Simulation summary

When a defect pair of substitutional Sb and substitutional Sb in diamond cubic Si [Fd-3m, No. 227] is calculated with hybrid DFT (HSE06), the magnetic moment (q = +2) is 0 μB, the magnetic moment (q = +1) is 1 μB and the magnetic moment (q = 0) is 0 μB.

When CuSe2Br6 [P-1, No. 2] (pressure: 1 GPa) is calculated with DFT (LDA), the density of states within about 0.2 eV of the Fermi energy is 0.394 states/eV per atom.

When holes in Ba2PdH4 [Pnma] is calculated with HSE06 + SOC, the absolute Seebeck coefficient S(T = 300 K) at doping level N = 1e+18 cm⁻³ is 640 μV/K, the absolute Seebeck coefficient S(T = 300 K) at doping level N = 1e+19 cm⁻³ is 443 μV/K, the absolute Seebeck coefficient S(T = 300 K) at doping level N = 1e+20 cm⁻³ is 254 μV/K and the absolute Seebeck coefficient S(T = 300 K) at doping level N = 1e+21 cm⁻³ is 94 μV/K.

We ran Boltzmann equation in PBEsol on Ba3Nb4O12 [Im-3m] (temperature: 300) and found that its PBEsol-BTE average phonon linewidth normalized by frequency at 300 K is 1.66 % and its interband tunnelling share of κ_lat at 300 K (Boltzmann equation, PBEsol functional) is 7.15 %.

When SrLaFeSnO6 [Pc] is calculated with DFT (r2SCAN), the site-averaged Fe spin moment (incl. induced contributions) is 4.94 μB.

When Ti3VN4 [Cmmm, No. 65] is calculated with DFT (r2SCAN), the largest local spin moment inside an integration sphere is 1.44 μB.

In the lab, Ta5Si3 (I4/mcm) shows a formation enthalpy of -76 kcal/mol, or -0.412 eV/atom (298 K). We ran rev-vdW-DF2 on tetragonal Ta5Si3 and found that its E_f is -0.59 eV/atom.

We ran DFT (r2SCAN) on the (1 1 0) surface plane of InAlAsSb [Pmn2_1, No. 31] (film thickness 3.7 Å) and found that its surface EA is 3.51 eV.

When FrAm2Ta3O10 [P4/mmm, No. 123] is calculated with DFT (r2SCAN), the theoretical SOC-corrected band gap is 0.00 eV.

When RbTlFeBr4 [P2_1, No. 4] is calculated with r2SCAN+U+rVV10, the b-axis hole mass m_h,b is 4.6 m_0, the effective mass of holes at 2° to the a-axis is 4.8 m_0 and the effective hole mass along a direction tilted 2° from the normal to the a–b plane is 31 m_0.

We ran DFT (r2SCAN) on the (103) surface of CeMoN2 [Pnma] and found that its vacuum work function is 3.26 eV.

We ran DFT (PBEsol) on Cl substituting for N in Ba2CoAgN [P4/mmm] (1 in 6) and found that its substitution energy is -0.37 eV.

We ran r2SCAN+rVV10 on MnZrTe3 [P2_1/m, No. 11] (T/K = 300) and found that its 3rd-order/2nd-order force ratio in percent for thermal displacements with classical statistics is 18, its % of heat-carrying phonon scattering from 4ph processes is 6 and its coherence contribution to lattice thermal conductivity in percent is 9.

When VWB2 [Pmc2_1, No. 26] is calculated with DFT (r2SCAN), the elastic tensor component C11 is 626 GPa, the elastic tensor component C12 is 161 GPa, the elastic tensor component C13 is 196 GPa, the elastic tensor component C22 is 615 GPa, the elastic tensor component C23 is 211 GPa and the elastic tensor component C33 is 563 GPa.

We ran r2SCAN+rVV10 on La6Sb2Te3Se [C2/m, No. 12] and found that its average Bader volume of La is 24.5 Å3, its average Bader volume of Sb is 43.1 Å3, its average Bader volume of Te is 43.2 Å3 and its average Bader volume of Se is 34.9 Å3.

Measurements on Ag2GeS3 (Cmc21) find a volume of 22.06 Å³/atom (diffraction). When Ag2GeS3 [Cc] is calculated with DFT (r2SCAN), the mean atomic volume is 22.2 Å^3/atom.

We ran r2SCAN+U on BaLa4Cu4FeO13 [P4/m, No. 83] and found that its E_f is -2.47 eV/atom.

We ran r2SCAN+rVV10 on FrAuSiS3 [C2/m, No. 12] and found that its first-neighbor distance r(Si–S) is 2.10 Å, its first-neighbor distance r(Au–S) is 2.30 Å and its first-neighbor distance r(Fr–S) is 3.68 Å.

We ran r2SCAN+rVV10 shifted to the HSE06 gap on KLiPuBr5 [C2/c, No. 15] and found that its refractive index at 589 nm approximately along c* is 1.71, its refractive index n at 6° from [100] (λ = 589 nm) is 1.73 and its refractive index n_b at 589 nm is 1.73.

When PbBrF [P4/nmm, No. 129] is calculated with PBE+D3, the bulk elastic modulus is 45 GPa.

We ran DFT (r2SCAN) on AlCr3VSe8 [R3m] and found that its J_s is 0.42 T.

When CuCoV2O7 [P1] is calculated with r2SCAN+U, the hull distance is 29 meV per atom and the density is 4.26 g cm⁻³.

We ran DFT (r2SCAN) on BaIr [P6_3/mmc, No. 194] and found that its lattice parameter along the a axis is 4.390 Å and its unit-cell edge length c is 18.11 Å.

When Sr2MnSnO6 [I4/m] (-2.4% biaxial strain in the (001) plane) is calculated with AK13, the maximum site-projected spin moment is 2.879 μB.

We ran DFT (r2SCAN) on Zr5TiZn4 [P4/mmm] and found that its Zr 4d orbital occupancy per atom is 3.4, its occupied Zr 4d band centre relative to E_F is -1.52 eV, its Ti 3d orbital occupancy per atom is 2.9, its occupied Ti 3d band centre relative to E_F is -0.94 eV, its Zn 3d orbital occupancy per atom is 9.9 and its occupied Zn 3d band centre relative to E_F is -7.19 eV.

When C8H6N2O2Te4 [P-1, No. 2] (ε_biax = -3% in the (010) plane) is calculated with rVV10, the mean atomic volume is 14.0 Å^3/atom.

When V3B8 [C2/m, No. 12] is calculated with DFT (PBEsol), the E_f is -0.61 eV/atom.

We ran hybrid DFT (HSE06) on B in place of Si at the interface of IrSi(001) on Si(111) (1.3×10¹⁴ per cm²) (remark: another sort of site lies lower; the Fermi level reaches a band edge; an idealized interface; the same calculation in r2SCAN failed its lab check) and found that its electron SBH is 1.14 eV and its p-type SBH is 0.01 eV.

When Ca5Cu2Sn [I4/mcm] is calculated with DFT (r2SCAN), the ε″ (interband, 3 eV) is 6.6 and the ε″ (interband, 5 eV) is 4.4.

When Ba2Se3S [P1, No. 1] is calculated with r2SCAN+rVV10 and r2SCAN (remark: signs depend on the cell's orientation), the piezoelectric stress coefficient e21 is 0.01 C/m², the piezoelectric stress coefficient e22 is 0.07 C/m², the piezoelectric stress coefficient e23 is 0.01 C/m², the piezoelectric stress coefficient e24 is 0.02 C/m², the piezoelectric stress coefficient e25 is 0.03 C/m² and the piezoelectric stress coefficient e26 is -0.03 C/m².

We ran DFT (r2SCAN) on FeRu6Al5 [Cmmm, No. 65] and found that its Fe 3d projected DOS at the Fermi level (states/eV per Fe atom) is 0.38, its Ru 4d projected DOS at the Fermi level (states/eV per Ru atom) is 1.07 and its Al 3p projected DOS at the Fermi level (states/eV per Al atom) is 0.13.

When the (01-1) surface of Yb2(C2O4)(HPO3)2·4H2O [P-1] (ending in H over OH) is calculated with DFT (r2SCAN), the energy of filled surface states above the top of the valence band is 0.17 eV and the directionally averaged tensile surface stress is 0.0 N/m.